Computed values

N4ZnZr6 (Cmcm); DFT-HSE06; calculated electronic band gap 0.00 eV
HgMgO2 (C2/c); DFT-HSE06; calculated direct band gap 3.72 eV; calculated E_gap with SO coupling 3.28 eV; calculated minimum direct band gap with spin-orbit coupling 3.61 eV
Al3Sc(111)/B-terminated ScB2(0001); r²SCAN+rVV10; W_sep 4.05 J/m^2; adhesion work (no more than twice the surface energy of the metal) 3.00 J/m^2; angle of contact 0 deg; interfacial spacing d 1.83 angstrom
MoPdPt14 (P4/mmm); DFT-r2SCAN; ε2^inter(0.5 eV) 220; ε2^inter(0.75 eV) 114; ε2^inter(1 eV) 92; ε2^inter(1.25 eV) 61; ε2^inter(1.5 eV) 46; ε2^inter(2 eV) 25
Re3S3Se2Te (Cm); r²SCAN+rVV10; average volume per atom 20.1 Å³ per atom
Na2CoCl4 (Pnma); r²SCAN+U; electron density-of-states effective mass 10 m₀; NC (300 K) 7.9e+20 cm⁻³; energy distance to the next-lowest conduction band with the same spin orientation 0.00 eV; effective mass of holes 12 m₀; hole DOS effective mass 10 m₀; hole effective density of states (Nv) at room temperature 7.9e+20 cm⁻³
BiCu2O2Se2Y (Cm); SevenNet-0 (machine-learned potential); GH 23.86 GPa; Young's modulus (Voigt–Reuss–Hill average) 64.81 GPa; max. Γ phonon freq. (computed cell) 497.1 cm-1; energy relative to the ordered P4mm structure 1.487 meV atom⁻¹; Poisson's ratio νH in the Hill approximation 0.358; longitudinal sound speed in the polycrystalline material 3.807 km s⁻¹
Ho2O3 (Ia-3); DFT-r2SCAN; vibrational Helmholtz free energy at 50 K 57 meV atom⁻¹; vibrational Helmholtz free energy at 100 K 55 meV atom⁻¹; vibrational Helmholtz free energy at 200 K 45 meV atom⁻¹; vibrational Helmholtz free energy at 298 K 26 meV atom⁻¹; vibrational Helmholtz free energy at 600 K -69 meV atom⁻¹; vibrational Helmholtz free energy at 1000 K -253 meV atom⁻¹
O12Sr4TiZr3 (P-1); DFT-r2SCAN; calculated electronic band gap 3.12 eV
C4H8N2O4 (C2/m); PET-MAD-S 1.6+D3(BJ) (machine-learned potential); average volume per atom 9.2 Å³ per atom; vs experiment: volume 9.35 Å³/atom (diffraction)
PS2Se3Y6 (C2/m); DFT-r2SCAN; shortest Y–P distance 2.72 angstrom; shortest Y–S distance 2.76 angstrom; shortest Y–Se distance 2.92 angstrom
HfGeO4 (I-4m2); RPA@r²SCAN; ΔHf -2.68 eV per atom
Pa2Se6Sr (P-31m); r²SCAN+rVV10 shifted to the HSE06 gap; RI at 589 nm (polarization ⊥ c) 2.99; RI at 589 nm (along c) 2.65
Cl3HgTl (Pnma), valence-band holes; HSE06 with spin–orbit coupling; thermoelectric power at 600 K and a carrier density of 1e+18 cm⁻³ 688 μV K⁻¹; thermoelectric power at 600 K and a carrier density of 1e+19 cm⁻³ 490 μV K⁻¹; thermoelectric power at 600 K and a carrier density of 1e+20 cm⁻³ 293 μV K⁻¹; thermoelectric power at 600 K and a carrier density of 1e+21 cm⁻³ 110 μV K⁻¹
BaCuFeCmO5 (P4mm); r²SCAN+U; conduction-band effective mass 1.10 m₀
CaF6Zn2 (P-31m), T/K = 300; DFT-r2SCAN; lattice thermal conductivity (κl) along [100] 5.7 W/(m K); κL,b 5.7 W/(m K); c-axis lattice thermal conductivity 4.2 W/(m K)
CsF2Hg (P-4m2), start: r²SCAN; GW (G0W0 from r²SCAN); calculated electronic band gap 3.20 eV
Sc2FeAlC (P4/mmm); DFT-r2SCAN; log-log slope of magnetic moment versus volume 1.28; inverse volume compressibility 112 GPa
Ag2CdS3SeSi (Cm); DFT-HSE06; calculated minimum direct band gap 2.003 eV
Tl2OsO5 (Pnma); DFT-HSE06; calculated electronic band gap 1.82 eV
a-Co65Ta10B25; DFT-r2SCAN (remark: a learned potential made the glass); constant-volume specific heat (harmonic approximation, 500 K) 0.395 kJ/(kg K); constant-volume specific heat (harmonic approximation, 600 K) 0.402 kJ/(kg K)
Cd5BeSSe5 (P3m1); DFT-r2SCAN; calculated minimum direct band gap 1.186 eV
Cl6GaMgTl (P312); PET-OMat-S (machine-learned potential) (remark: without LO-TO splitting); ω_max(Γ) 292 cm-1
Ba3Cu2Au4 (C2/m); DFT-r2SCAN; 400–700 nm absorption cross section per volume of a sphere in water in the small-particle limit 24 μm²/μm³; 700–1350 nm absorption cross section per volume of a sphere in water in the small-particle limit 9.8 μm²/μm³